orthorhombic PbO [P212121] | r2SCAN shifted to the HSE06 gap | refractive index for 589 nm light polarised parallel to the a-axis: 2.68 | refractive index nb at 589 nm: 2.64 | RI at 589 nm (along c): 2.64 [expt.: PbO (P4/nmm): refractive index 2.535 (at 671 nm, along c); PbO (litharge, tetragonal): refractive index 2.665 (at 671 nm, in the basal plane, lithium light)]
LuPS4 [P-1] | r2SCAN+rVV10 shifted to the HSE06 gap | refractive index n for 589 nm light polarised at 28° to the c axis: 2.31 | n(589 nm) at 23° from the b axis: 2.40 | n (λ = 589 nm, E nearly ⊥ bc): 2.50
tetragonal Ac3Pa2N5S2 [I4/mmm] | r2SCAN shifted to the HSE06 gap + spin-orbit coupling | ordinary refractive index at 589 nm: 2.77 | RI at 589 nm (along c): 2.71
trigonal Rb3LaPu2O9 [P3m1] | r2SCAN shifted to the HSE06 gap | ordinary refractive index at 589 nm: 2.25 | RI at 589 nm (along c): 2.26
hexagonal Rb3W2Cl9 [P63/mmc] | r2SCAN+U+rVV10 shifted to the HSE06 gap | ordinary refractive index at 589 nm: 1.95 | RI at 589 nm (along c): 2.06
monoclinic Ba2MgB2S6 [C2/m] | r2SCAN shifted to the HSE06 gap | refractive index n for 589 nm light polarised at 14° to the c axis: 2.05 | refractive index nb at 589 nm: 2.36 | refractive index at 589 nm for light polarized at 15° to a: 2.41
monoclinic Rb6Au2BrCl3 [C2/m] | r2SCAN+rVV10 shifted to the HSE06 gap | refractive index n for 589 nm light polarised at 35° to the c axis: 1.82 | refractive index at 589 nm for light polarized at 49° to a: 1.85 | refractive index nb at 589 nm: 1.86
thortveitite-type Y2Si2O7 | r2SCAN shifted to the HSE06 gap | refractive index n for 589 nm light polarised at 4° to the c axis: 1.69 | refractive index nb at 589 nm: 1.73 | n (λ = 589 nm, E nearly ⊥ bc): 1.74 [expt.: Y2Si2O7 (phase not stated): refractive index 1.744 (at 589 nm, greatest principal value)]
BaNiRu2O8 [C2/m] | r2SCAN+U shifted to the HSE06 gap | refractive index at 589 nm for light polarized at 28° to a: 2.25 | refractive index nb at 589 nm: 2.41 | refractive index n for 589 nm light polarised at 34° to the c axis: 2.42
tetragonal Tl2CdSnS4 [I-42m] | r2SCAN+rVV10 shifted to the HSE06 gap | ordinary refractive index at 589 nm: 2.93 | RI at 589 nm (along c): 3.05
orthorhombic K3WO(SH)S3 [Pmn21] | r2SCAN+rVV10 shifted to the HSE06 gap | refractive index for 589 nm light polarised parallel to the a-axis: 2.16 | refractive index nb at 589 nm: 2.14 | RI at 589 nm (along c): 1.99
triclinic C15H9BrCrO3 [P-1] | r2SCAN+rVV10 shifted to the HSE06 gap | refractive index at 589 nm for light polarized at 37° to a: 1.84 | n(589 nm) at 42° from the b axis: 2.01 | n(589 nm) at 51° from the b axis: 2.09